DFT results

Li2Mn2AlP3 [No. 44] was studied in r2SCAN+rVV10, where its volumetric mass density equals 2.94 g/cm³, its E_compound − E_competing phases equals 125 meV per atom and its cohesive energy equals 3.69 eV atom⁻¹.

RbInH [No. 166] was studied in r²SCAN, where its average volume per atom equals 28.7 Å³/atom.

Within r²SCAN, PbSb [Fm-3m] is found to have an enthalpy of formation of 0.03 eV atom⁻¹.

Within HSE, CsSnBrCl2 [No. 14] is found to have a calculated electronic band gap of 3.90 eV. Experimentally, CsSnBrCl2 (alloy, Pm-3m) has a band gap of 2.42 eV (diffuse reflectance).

CoTiO2(OH)3 [No. 1] (compare: mixture) was studied in PBEsol against the same mixture, where its E(compound) − E(competing-phase mixture) in PBEsol equals 58 meV per atom.

SiBO3F [No. 146] was studied in DD-r2SCANH, where its calculated electronic band gap equals 13.06 eV.

Sc3Ni2Cu5Zn4 [No. 166] was studied in r²SCAN, where its volumetric mass density equals 7.11 g/cm³, its cohesive energy equals 3.60 eV atom⁻¹ and its Fermi-level density of states equals 0.40 per eV per atom.

Within r²SCAN, Cu2ZnMn2Se4 [No. 42] is found to have a volumetric mass density of 5.37 g/cm³, an E_compound − E_competing phases of 63 meV per atom and a cohesive energy of 3.47 eV atom⁻¹.

rocksalt BaS [No. 225] (+1.5% biaxial strain in the (111) plane) was studied in GGA-PBEsol, where its a-axis lattice constant equals 6.374 angstrom, its volumetric mass density equals 4.346 g/cm³, its average nearest-neighbor distance ⟨d_NN⟩ equals 3.187 angstrom, its minimum first-shell distance around Ba equals 3.187 angstrom, its longest Ba–neighbour distance in the first coordination sphere equals 3.187 angstrom and its strain component in the direction normal to (111) equals -1.461 %. Experiment gives unstrained BaS (NaCl type (B1), Fm-3m) a = 6.36 Å. Experiment gives unstrained BaS (cubic, Fm-3m) a density of 4.3 g/cm³ (293 K).

Within PET-MAD-S 1.6 (machine-learned potential), zincblende ZnS (-0.5% uniaxial strain along [111]) is found to have a mean phonon thermal conductivity κ_ph at a temperature of 300 K of 44.03 W/(m K), a lattice thermal conductivity perpendicular to the c axis at 300 K of 45.49 W/(m K), a c-axis lattice thermal conductivity at 300 K of 41.10 W/(m K) and an isotopically pure lattice thermal conductivity κ_pure at 300 K, averaged over x, y and z of 50.55 W/(m K). As measured, ZnS (cubic, F-43m) has a thermal conductivity of 27 W/(m K) (single crystal, undoped). As measured, unstrained ZnS (F-43m) has a thermal conductivity of 27 W/(m K) (m-ZnS grade).

HfSiC2 [P3m1] (+3% uniaxial strain along [1-100]) was studied in GGA-PBE, where its calculated electronic band gap equals 1.50 eV.

NaNO3 [No. 9] was studied in r²SCAN (remark: without LO-TO splitting), where its highest optical phonon frequency at Γ equals 1406 cm-1. When NaNO3 (R-3c) is measured, the highest zone-centre phonon is 1384 cm⁻¹ (powder, film, micro-Raman).

Within PET-OMat-S (machine-learned potential), zinc-blende SiGe [F-43m] (-2.4% biaxial strain in the (001) plane) is found to have a strain energy of 11.78 meV per atom and a mean in-plane normal stress in the tension-positive convention of -3.639 GPa.

Mn3O5 [No. 10] was studied in r2SCAN+U, where its volumetric mass density equals 4.75 g/cm³ and its E_compound − E_competing phases equals 81 meV per atom.

rocksalt NaBr [No. 225] was studied in GGA-PBEsol, where its calculated electronic band gap equals 4.08 eV. In experiments on it, the band gap is 7.5 eV (rock-salt, approximate).

Within HSE, PrCd3As3 [No. 194] (remark: 4f levels left out) is found to have a calculated electronic band gap of 0.80 eV.